* celestine (strontium sulphate) (space group Pnma, No. 62), Sr-site Na (NaSr), under the most favorable growth conditions for the defect: r2SCAN with HSE06 band edges formation energy for E$_{F}$ in the middle of the band gap -1.21 eV
* Pt in place of Ni at the interface of NiGe(212) on Ge(001), 1.55×10¹⁴ per cm²: r2SCAN (remark: the Fermi level reaches a band edge; an idealized interface; this method failed its lab check) change in the conduction-band Schottky barrier with dopant segregation (doped − undoped) -0.01 eV
* wurtz-stannite Ag$_{2}$CdSiS$_{4}$, Cd-site Li (LiCd), under the most favorable growth conditions for the defect: r2SCAN with HSE06 band edges (remark: further charges may be stable) charge-state +1 formation energy (E$_{F}$ at the VB maximum) 1.41 eV, charge-state -1 formation energy (E$_{F}$ at the VB maximum) 0.85 eV
* Ba$_{2}$Al$_{7}$Si (barium aluminum silicide) (space group P$\bar{4}$m2, No. 115), (100)-oriented surface: r2SCAN E$_{surf}$ 0.77 J m-2
* strontium nickelate (space group C2/c, No. 15), (110)-oriented surface, without spin polarization: r2SCAN+rVV10 E$_{surf}$ 1.12 J m-2
* MoMnInC (molybdenum manganese indium carbide) (space group P$\bar{3}$m1, No. 164): r2SCAN Fermi-level DOS projected onto Mo 4d orbitals (per eV per Mo atom) 0.61, Fermi-level DOS projected onto Mn 3d orbitals (per eV per Mn atom) 0.41, Fermi-level DOS projected onto In 5s orbitals (per eV per In atom) 0.022, Fermi-level DOS projected onto In 5p orbitals (per eV per In atom) 0.11, Fermi-level DOS projected onto C 2p orbitals (per eV per C atom) 0.053
* CsCu$_{2}$I$_{3}$ (cesium copper iodide) (space group Cmcm, No. 63): HSE06, corrected for spin-orbit coupling calculated bandgap energy 3.26 eV
* Rb$_{3}$LiNp$_{2}$S$_{6}$ (rubidium lithium neptunium sulfide) (space group C2/m, No. 12): r2SCAN+rVV10 mean Rb Bader volume 27.2 Å^3, mean Li Bader volume 4.3 Å^3, mean Np Bader volume 19.3 Å^3, mean S Bader volume 33.1 Å^3
* La$_{3}$Y$_{2}$Ta$_{2}$O$_{12}$ (lanthanum yttrium tantalum oxide) (space group Cm, No. 8): HSE06 formation energy referenced to the C2/m phases of La$_{5}$Ta$_{2}$O$_{12}$ and Y$_{5}$Ta$_{2}$O$_{12}$ 26.49 meV/atom
* half-Heusler LiInSn (space group F-43m), holes: HSE06 with spin–orbit coupling thermopower S with 1e+18 carriers/cm³ at 600 K -48 μV K⁻¹, thermopower S with 1e+19 carriers/cm³ at 600 K -42 μV K⁻¹, thermopower S with 1e+20 carriers/cm³ at 600 K 35 μV K⁻¹, thermopower S with 1e+21 carriers/cm³ at 600 K 37 μV K⁻¹
* NaCaPaS$_{4}$ (sodium calcium protactinium sulfide) (space group Imma, No. 74): r2SCAN+rVV10 valence-band separation E$_{v1}$ − E$_{v2}$ 0.36 eV
* HfMo$_{3}$Fe$_{8}$ intermetallic (space group P3m1, No. 156): r2SCAN with spin–orbit coupling spin magnetization 1.49 T
* CuGa$_{2}$Al intermetallic (space group P2$_{1}$/m, No. 11): r2SCAN plasma energy ħω_p 7.94 eV, rms electron group velocity at E$_{F}$ 12.0 ×10⁵ m/s, ρ·λ 9.94 ×10⁻¹⁶ Ω m², lowest Drude plasma frequency 5.73 eV, ω$_{p}$,max 9.06 eV, best-axis ρλ 8.02 ×10⁻¹⁶ Ω m²
* KNaGa$_{2}$O$_{4}$ (potassium sodium gallium oxide) (space group I$\bar{4}$, No. 82), Ga-site Mg (MgGa): r2SCAN, against HSE06's band edges acceptor level above the VBM 1.79 eV, depth of the defect's deepest level from the nearer band edge 1.79 eV
* MgZnGa3 (space group P21/m): r2SCAN ε$_{2}$ at 3 eV excluding the intraband (Drude) term 11, ε$_{2}$ at 5 eV excluding the intraband (Drude) term 2.2
* SbTeSe$_{4}$ (space group P$\bar{1}$, No. 2): r2SCAN+rVV10 ΔH$_{f}$ -0.04 eV per atom
* AlGe (aluminum germanide) (space group P$\bar{1}$, No. 2): r2SCAN single-crystal elastic constant C24 -5.4 GPa, single-crystal elastic constant C25 -2.8 GPa, single-crystal elastic constant C26 -5.2 GPa, single-crystal elastic constant C34 -13.9 GPa, single-crystal elastic constant C35 -12.9 GPa, single-crystal elastic constant C36 -2.0 GPa
* Tb$_{2}$Pd$_{2}$Pb intermetallic (space group P4/mbm, No. 127): r2SCAN single-axis rms displacement u$_{rms}$ (Tb, 0 K) 0.037 Å, single-axis rms displacement u$_{rms}$ (Pd, 0 K) 0.043 Å, single-axis rms displacement u$_{rms}$ (Pb, 0 K) 0.036 Å
* YbUO4 (space group R-3m): r2SCAN+U average volume per atom 12.6 Å^3/atom
* VWNi8 (space group Pmmm): SG4 electronic density of states near the Fermi level (within about 0.2 eV) 1.440 states/eV per atom
* Ca$_{2}$CdAs$_{2}$ (calcium cadmium arsenide) (space group Cm, No. 8): r2SCAN+rVV10 calculated E$_{g}$^dir 1.16 eV [measured: band gap 1.0 eV (UV/vis absorption)]
* HfPtVS$_{6}$ (hafnium platinum vanadium sulfide) (space group P312, No. 149): vdW-DF-C09 average volume per atom 19.1 Å^3/atom
* potassium trichloride (space group P$\bar{1}$, No. 2), (001)-oriented surface, 15.2-Å-thick slab: mTASK surface electron affinity χ 4.01 eV
* Ba$_{2}$Pa(SH)S$_{4}$ (space group Cmc2$_{1}$, No. 36): r2SCAN r2SCAN E$_{g}$ w/o SOC 1.75 eV
* MnBO$_{3}$ (space group C2/c, No. 15), T/K = 300: r2SCAN+U 50% quantile of the κ$_{L}$-weighted phonon frequency distribution for a 100 nm grain size 155 cm^-1, 90% quantile of the κ$_{L}$-weighted phonon frequency distribution for a 100 nm grain size 308 cm^-1
* high-pressure δ-vanadia: r2SCAN bulk modulus divided by modulus of rigidity 2.07, longitudinal elastic wave velocity (v$_{l}$) 7.22 km s⁻¹, transverse elastic wave velocity v$_{t}$ 3.91 km s⁻¹, v$_{m}$ 4.37 km s⁻¹, θ$_{Debye}$ 599 K, minimum phonon thermal conductivity 1.8 W/mK
* UIrPt4 (space group F-43m): r2SCAN D(E$_{F}$) 0.88 per eV per atom
* Mg2SnSe4 (space group Cmmm), interstitial Ag: r2SCAN+rVV10 (remark: in a cell of 14 atoms, may include the filling of a band) E$_{bind}$ (single Ag interstitial) -0.11 eV
* Rb$_{2}$SnO$_{2}$S (space group Cmcm, No. 63): r2SCAN valence-band separation E$_{v1}$ − E$_{v2}$ 0.26 eV
* CaMgAuGa (space group Cmc21): r2SCAN ε$_{2}$ at 0.5 eV excluding the intraband (Drude) term 38, ε$_{2}$ at 0.75 eV excluding the intraband (Drude) term 41, ε$_{2}$ at 1 eV excluding the intraband (Drude) term 36, ε$_{2}$ at 1.25 eV excluding the intraband (Drude) term 28, ε$_{2}$ at 1.5 eV excluding the intraband (Drude) term 17, ε$_{2}$ at 2 eV excluding the intraband (Drude) term 16
* Na$_{2}$TlSbF$_{6}$ (space group R3, No. 146): r2SCAN with spin–orbit coupling r2SCAN-calculated gap including spin-orbit effects 4.43 eV
* iron(II) diphosphate (space group P2$_{1}$/c, No. 14): HSE06 calculated bandgap energy 3.91 eV